Simulation summary

Within DFT (PBEsol), Ca4S3O [Pm-3m] is found to have a transverse wave speed c_T in a polycrystalline solid of 4.108 km/s and a Debye temperature (elastic) of 493.9 K. Within DFT (PBEsol), BaMg2Sb2 [P-3m1] (at 3 GPa) is found to have a V/N of 30 Å3/atom. In experiments on BaMg2Sb2 (P-3m1) at ambient pressure, the volume is 31.92 Å³/atom (diffraction). Within DFT (r2SCAN), LaScSi [I4/mmm] is found to have a maximum local magnetic moment of 0.25 μ_B, a net magnetization of 0.15 T and a magnitude of the spin polarisation P at the Fermi energy of 60 %. AlZrC2 [R-3m] was studied in DFT (PBEsol), where its V/N equals 11 Å3/atom. AlBPSb [P3m1] (at 12 GPa) was studied in PBEsol+D3(BJ), where its V/N equals 17 Å3/atom. Within DFT (PBEsol), Li2O [Fm-3m] (+1.2% (111) biaxial strain) is found to have a V/N of 8 Å3/atom. Measurements on unstrained Li2O (Fm-3m) find a volume of 8.18 Å³/atom (diffraction). Within r2SCAN+rVV10, Th3Pd4 [R-3] is found to have a D_calc of 11.87 g/cm³, a decomposition energy (negative if stable) of 9 meV/atom, a cohesive energy (E_coh) of 6.07 eV atom⁻¹ and a DOS at the Fermi level of 0.69 per eV per atom. Within r2SCAN+D4, IrSeBr [C2/m] is found to have a calculated monolayer E_g,dir − E_g of 0.00 eV, an ionisation energy of a free-standing layer of 5.49 eV, a vacuum potential step across an isolated monolayer of 0.00 eV, a calculated band gap increase from bulk to freestanding monolayer of 0.43 eV and a net magnetic moment per unit area of a freestanding monolayer of 0 μB per nm². VO [P63/mmc] was studied in r2SCAN+U, where its decomposition energy (negative if stable) equals 34 meV/atom. Ge was studied in DFT (PBEsol), where its cell parameter a equals 5.672 angstrom, its D_calc equals 5.288 g/cm³, its ⟨d_NN⟩ equals 2.456 angstrom and its Ge–neighbour distance averaged over the 4 closest atoms equals 2.456 angstrom. Experimentally, Ge (Fd-3m) has a = 5.658 Å (diamond, table headed low temperature) and a density of 5.323 g/cm³ (at STP). Within DFT (PBE), CaCrO4 [I41/amd] (+0.75% (001) biaxial strain) is found to have a low-frequency dielectric constant of 9. Within VASP (PBEsol), GaP with 10^15.5 magnesium dopant atoms per cubic centimetre, synthesized at 600 °C with the anion share set to 0.7 (remark: in holes, at the solubility limit) is found to have a base-10 logarithm of the doping limit per cm³ of 18.01. TiF2 [Fm-3m] was studied in DFT (PBEsol), where its D_calc equals 4.311 g/cm³, its ⟨d_NN⟩ equals 2.206 angstrom, its cell parameter a equals 5.096 angstrom and its average F-site bond length (4 nearest neighbors) equals 2.206 angstrom. As measured, it has a = 5.155 Å (diffraction). As measured, TiF2 (phase not stated) has a density of 3.79 g/cm³ (powder, 298 K). TlI [Cmcm] was studied in hybrid DFT (HSE06), where its calculated band-gap energy equals 2.7 eV. When it is measured, the band gap is 2.8 eV. LiMn2AsS [P4/nmm] was studied in hybrid DFT (HSE06), where its calculated minimum direct band gap equals 2.18 eV. AlIn2P2As [I-4m2] was studied in DFT (PBEsol), where its compression modulus equals 69 GPa.